Computed values

formula  space group  system  measured  theory  bulk modulus [GPa]
tetragonal SiSe$_2$  I$\bar{4}$2d, no. 122  -  -  r2SCAN  25
orthorhombic Ru$_3$Pd$_3$Ge$_2$Si  Amm2, no. 38  -  -  PBEsol  210
trigonal BaRhAsO$_6$  P312, no. 149  -  -  optPBE-vdW  97
hexagonal TiNbGaC  P6$_3$mc, no. 186  -  -  r2SCAN  173
monoclinic Nb$_2$V$_2$W$_3$  C2/m, no. 12  -  -  r2SCAN  231
monoclinic Bi$_2$Ge$_3$Se$_6$  C2/m, no. 12  -  -  r2SCAN+D4  23
trigonal SnTe$_2$  P$\bar{3}$m1, no. 164  -  -  r2SCAN+rVV10  25
AuMgBi  P3m1  -  -  PET-OMat-S (machine-learned potential)  43
chalcopyrite AgAlS$_2$  I$\bar{4}$2d, no. 122  -  -  r2SCAN  70
tetragonal HfTaC$_2$  I4$_1$/amd, no. 141  -  -  r2SCAN  293
Ca3ScRh8  R3m  -  -  r2SCAN  149
monoclinic LiN$_3$  C2/m, no. 12  -  bulk modulus = 19.1 GPa (equation of state)  MS2  33
trigonal TiNb$_2$C$_3$  P$\bar{3}$m1, no. 164  -  -  r2SCAN  295
rhombohedral Cu$_3$TeS$_3$Cl  R3m, no. 160  -  -  r2SCAN  60
columbite-type ZnV$_2$O$_6$  -  -  ZnV2O6 (monoclinic ambient phase, C2/m): bulk modulus = 129 GPa (300 K, high-pressure synchrotron powder XRD)  r2SCAN+rVV10  170
tetragonal Li$_2$Mg$_2$AsP  P$\bar{4}$m2, no. 115  m/n superlattice, m = 1, n = 1  -  PBEsol  53
triclinic Mn$_2$FeCo$_7$  P1, no. 1  -  -  MEAM (force field)  194
rhombohedral Mg$_4$Be$_3$S$_6$Se  R3m, no. 160  -  -  SevenNet-0 (machine-learned potential)  62
orthorhombic BaPd$_2$Al$_3$  Cmcm, no. 63  -  -  r2SCAN+rVV10  91
Fe2P-type Pt2Ge  P-62m  -  -  r2SCAN  186
tetragonal CaGaAlTe$_4$  P4/nbm, no. 125  -  -  PET-OMat-S+D3(BJ) (machine-learned potential)  31
CrF3·9H2O  R3  -  -  r2SCAN+U+rVV10  35
monoclinic Sc$_2$AlIn$_3$Se$_6$  Cm, no. 8  -  -  MACE-MPA-0 (machine-learned potential)  36
Y5RuZn4  P4/mmm  -  -  r2SCAN  72